1. TbScO<sub>3</sub> (terbium scandate) [Pnma]: revTPSS V/N 12.3 Å3/atom [measured: volume = 12.39 Å³/atom (diffraction)]
2. Ir<sub>4</sub>InB<sub>4</sub> [P4<sub>2</sub>/n]: DFT (r2SCAN) number of electrons in occupied 2p states per B atom 2.5, occupied B 2p band center relative to the Fermi level -5.64 eV
3. Cd<sub>3</sub>Mg<sub>2</sub>S<sub>4</sub>Se [R3m]: DFT-PBEsol elastic Debye temperature θ<sub>D</sub> 238.6 K
4. La<sub>5</sub>Ni<sub>2</sub>As [I4/mcm]: DFT (r2SCAN) unscreened Drude plasma energy 2.30 eV, smallest eigenvalue of the unscreened plasma frequency tensor 1.65 eV, lowest bulk plasmon energy 10.85 eV, −Re(ε)/Im(ε) at a wavelength of 633 nm 0.15, solar absorptance of an opaque sample 40 %, T<sub>vis</sub> of a 10 nm film 27 %
5. InPO [C2/m]: DFT (r2SCAN) (remark: doubtful) directionally averaged hole effective mass (harmonic mean) 0.595 mₑ
6. Na2InRhCl6 [R3]: DFT-PBEsol G<sub>H</sub> 8.39 GPa, VRH Young's modulus 21.64 GPa, C11 40.83 GPa, C12 18.26 GPa, C13 7.17 GPa, C33 20.71 GPa
7. Na<sub>4</sub>NiPoO<sub>6</sub> [P-1]: r²SCAN+U average spin moment m<sub>s</sub> per Ni site including the moments it induces 2 μ_B
8. Pb<sub>4</sub>SnTe<sub>5</sub> [I4/mmm], (100) facet, 9.1 Å film: DFT (r2SCAN) surface electron affinity (EA) 3.77 eV
9. La<sub>3</sub>(BO<sub>3</sub>)S<sub>3</sub> [P-1]: DFT (r2SCAN) √⟨u²⟩ per Cartesian component for La at 298 K 0.081 Å, √⟨u²⟩ per Cartesian component for B at 298 K 0.084 Å, √⟨u²⟩ per Cartesian component for O at 298 K 0.101 Å, √⟨u²⟩ per Cartesian component for S at 298 K 0.090 Å
10. MgCoAs<sub>2</sub>O<sub>7</sub> [P2<sub>1</sub>/c]: hybrid DFT (HSE06) magnitude of the largest Co magnetic moment within atomic spheres 2.58 μ_B
11. AgAu<sub>6</sub>Ga<sub>2</sub> [Amm2]: DFT (r2SCAN) ρλ along the worst axis 15.6 ×10⁻¹⁶ Ω m²
12. C<sub>13</sub>H<sub>15</sub>NO<sub>5</sub>S [P-1]: r²SCAN+rVV10 mean atoms-in-molecules (AIM) basin volume for C 9.3 Å3, mean atoms-in-molecules (AIM) basin volume for H 6.4 Å3, mean atoms-in-molecules (AIM) basin volume for O 16.4 Å3, mean atoms-in-molecules (AIM) basin volume for N 10.6 Å3, mean atoms-in-molecules (AIM) basin volume for S 5.6 Å3
13. C<sub>20</sub>H<sub>20</sub>Cl<sub>4</sub>CuN<sub>14</sub> [P-1]: r²SCAN+rVV10 electron effective mass for density of states calculations 11 mₑ, effective DOS N<sub>c</sub> (T = 300 K) 9e+20 per cm³, separation between the lowest conduction band and the next one of the same spin 0.01 eV, separation between E<sub>c</sub>↑ and E<sub>c</sub>↓ 0.00 eV, hole effective mass m<sub>p</sub>* 18 mₑ, m*<sub>DOS</sub>,h 7.6 mₑ
14. monoclinic ZrO2 [P21/c], Nb on Zr's site: r²SCAN with HSE06 band edges trap level E<sub>t</sub> − E<sub>v</sub> (0/-) 4.29 eV
15. Ba3Ga2O6 [I4/mmm], electrons: HSE06 + SOC maximum PF/τ at 300 K 3.5 ×10¹⁰ W/(m K² s), maximum PF/τ at 600 K 9.0 ×10¹⁰ W/(m K² s), maximum PF/τ at 900 K 14 ×10¹⁰ W/(m K² s)
16. MnPtF<sub>6</sub> [R-3]: r²SCAN+U E<sub>form</sub> -2.13 eV/atom
17. R-niobium pentoxide [C2/m]: hybrid DFT (HSE06) computed bandgap 3.73 eV [measured: Nb2O5 (phase not stated): band gap = 3.48 eV]
18. ScNbC<sub>2</sub> [R-3m]: DFT (r2SCAN) r2SCAN resistivity of a square wire of width 8 nm at 300 K, including any spin-orbit correction 59.2 μΩ·cm, Drude relaxation time at 300 K (r2SCAN, with any spin-orbit correction) 16.3 fs, phonon-limited electrical resistivity at 77 K from the Ziman formula 2.28 μΩ·cm, ω<sub>p</sub> (r2SCAN + SOC correction, if any) 3.44 eV, r2SCAN phonon-limited temperature coefficient of resistivity α at 300 K with any correction for spin-orbit coupling 0.460 % per K, r2SCAN electrical resistivity anisotropy ratio (max/min, including any SOC correction) 1.01
19. Mg<sub>14</sub>NiMnO<sub>16</sub> [Pmmm]: hybrid DFT (HSE06) magnitude of the largest Mn magnetic moment within atomic spheres 4.14 μ_B, magnitude of the largest Ni magnetic moment within atomic spheres 1.67 μ_B
20. Ca<sub>2</sub>CrMoO<sub>8</sub> [I-4m2]: DFT (r2SCAN) bulk modulus B<sub>0</sub> 81 GPa
21. PtCu<sub>2</sub>Al [P4/mmm]: MACE-MPA-0 (machine-learned potential) V/N 13.3 Å3/atom
22. NaTl<sub>2</sub>IrF<sub>6</sub> [Fm-3m]: DFT (r2SCAN) shortest Ir–F distance 2.02 Å, shortest Na–F distance 2.24 Å, shortest Tl–F distance 3.01 Å
23. spinel magnesium orthogermanate, lithium at the magnesium position: r²SCAN with HSE06 band edges (remark: further charges may be stable) trap level E<sub>t</sub> − E<sub>v</sub> (0/-) 1.64 eV, trap depth E<sub>c</sub> − E<sub>t</sub> (0/-) 3.58 eV
24. CsMn<sub>4</sub>O<sub>8</sub> [Cm]: DFT (r2SCAN) total magnetic moment per atom 0.08 μB per atom
25. Mg<sub>4</sub>MnSe<sub>5</sub> [C2/m]: DFT (r2SCAN) convex hull distance ΔE<sub>hull</sub> 22 meV per atom, crystal binding energy relative to isolated atoms 3.62 eV/atom, ρ 4.45 g cm⁻³
26. cubic CaS(100)/PbFCl-type LaSF(101) stack, fit 3: r²SCAN+rVV10 work of separation per unit area 0.943 J m-2, minimum atom–atom distance between film and substrate 2.34 Å, interface dipole Δ -0.830 eV
27. La<sub>5</sub>Al<sub>2</sub>Sn<sub>5</sub> [C2/m]: DFT (r2SCAN) V<sub>zz</sub>(Al) -0.79 ×10²¹ V/m², EFG asymmetry parameter η at the Al site 0.50, Al quadrupolar coupling constant C<sub>Q</sub> (absolute value) 2.79 MHz, maximum aluminum nuclear quadrupole resonance (NQR) frequency 0.801 MHz
28. InAl5As3Sb3 [P3m1], -1.5% biaxial strain in the (11-20) plane: DFT (LDA) strain energy 4.716 meV per atom, mean in-plane stress (negative in compression) -1.944 GPa
29. CaB<sub>4</sub>O<sub>7</sub> (calcium tetraborate) [Pmn2<sub>1</sub>]: hybrid DFT (HSE06) computed bandgap 8.59 eV
30. BaCu<sub>2</sub>Si [Pmmn]: DFT (r2SCAN) G-modulus 25.7 GPa, elastic modulus (E) 67.8 GPa, ν 0.32, ρ 5.75 g cm⁻³, bulk modulus of elasticity 61.1 GPa, universal elastic anisotropy index 0.60
31. CuZr<sub>2</sub>N<sub>3</sub> [R-3m]: hybrid DFT (HSE06) E<sub>form</sub> -1.29 eV/atom
32. CaHfTaIr2 [I-4m2]: DFT (r2SCAN) V<sub>zz</sub>(Ta) 19.2 ×10²¹ V/m², EFG asymmetry parameter η at the Ta site 0.00, Ta quadrupolar coupling constant C<sub>Q</sub> (absolute value) 1474 MHz, maximum tantalum nuclear quadrupole resonance (NQR) frequency 316 MHz